DFT results

At the PET-OMAD-S (machine-learned potential) level, K8Se3S (Pm-3m, cubic) shows a G_VRH of 8.51 GPa, a modulus of elasticity (Hill average) of 22.00 GPa, a highest Gamma-point phonon wavenumber of the calculated cell of 154.3 1/cm, an excess enthalpy over a mechanical mixture of Fm-3m K2S and Fm-3m K2Se of 1.751 meV per atom, a νH of 0.293 and a longitudinal acoustic velocity (polycrystalline average) of 3.591 km/s.
At the PBEsol level, antifluorite Mg2Sn (Fm-3m) shows a G_VRH of 28.85 GPa, a modulus of elasticity (Hill average) of 71.03 GPa, an elastic stiffness coefficient c11 of 76.80 GPa, an elastic stiffness coefficient c12 of 27.62 GPa, an elastic stiffness coefficient c44 of 32.10 GPa and a νH of 0.231. When it is measured, the shear modulus is 34.2 GPa (Voigt average from measured stiffnesses), the C11 is 82.4 GPa, the C12 is 20.8 GPa (sound velocities) and the C44 is 36.6 GPa (300 K).
According to MACE-MPA-0 (machine-learned potential), Mg4SSe2Te (I-42m, tetragonal) has a G_VRH of 17.30 GPa, a modulus of elasticity (Hill average) of 46.21 GPa, an elastic stiffness coefficient c11 of 60.51 GPa, an elastic stiffness coefficient c12 of 40.10 GPa, an elastic stiffness coefficient c13 of 40.14 GPa and an elastic stiffness coefficient c33 of 59.63 GPa.
At the MACE-MPA-0 (machine-learned potential) level, Mo3RuN4 (P-6m2, hexagonal) shows a G_VRH of 139.2 GPa, a modulus of elasticity (Hill average) of 369.0 GPa, an elastic stiffness coefficient c11 of 518.3 GPa, an elastic stiffness coefficient c12 of 241.4 GPa, an elastic stiffness coefficient c13 of 230.9 GPa and an elastic stiffness coefficient c33 of 772.1 GPa.
According to LDA, α-magnesium dihydride has a G_VRH of 33.91 GPa, a modulus of elasticity (Hill average) of 84.30 GPa, an elastic stiffness coefficient c11 of 71.89 GPa, an elastic stiffness coefficient c12 of 44.58 GPa and an elastic stiffness coefficient c13 of 32.89 GPa.
At the PBE level, ZnSnP2 (I-42d) (on the lattice of ZnSnAs2) shows a G_VRH of 33.09 GPa, a modulus of elasticity (Hill average) of 75.52 GPa, an elastic stiffness coefficient c11 of 67.82 GPa, an elastic stiffness coefficient c12 of 18.35 GPa, an elastic stiffness coefficient c13 of 18.32 GPa and an elastic stiffness coefficient c33 of 70.27 GPa.
At the PBE level, cadmium monosulfide (Fm-3m, cubic) (lattice fixed to that of MnS) shows a G_VRH of 53.18 GPa, a modulus of elasticity (Hill average) of 143.3 GPa, an elastic stiffness coefficient c11 of 290.8 GPa, an elastic stiffness coefficient c12 of 88.83 GPa and an elastic stiffness coefficient c44 of 33.59 GPa. Measurements on unstrained CdS (P63mc) find a shear modulus of 15 GPa and a Young's modulus of 42 GPa.
At the PET-OMAD-S (machine-learned potential) level, Ta2ScYO8 (P2, monoclinic) shows a G_VRH of 46.02 GPa, a modulus of elasticity (Hill average) of 122.9 GPa, a highest Gamma-point phonon wavenumber of the calculated cell of 802.7 1/cm, an excess enthalpy over a mechanical mixture of P2/c YTaO4 and P2/c ScTaO4 of 20.37 meV per atom, a νH of 0.335 and a longitudinal acoustic velocity (polycrystalline average) of 5.085 km/s.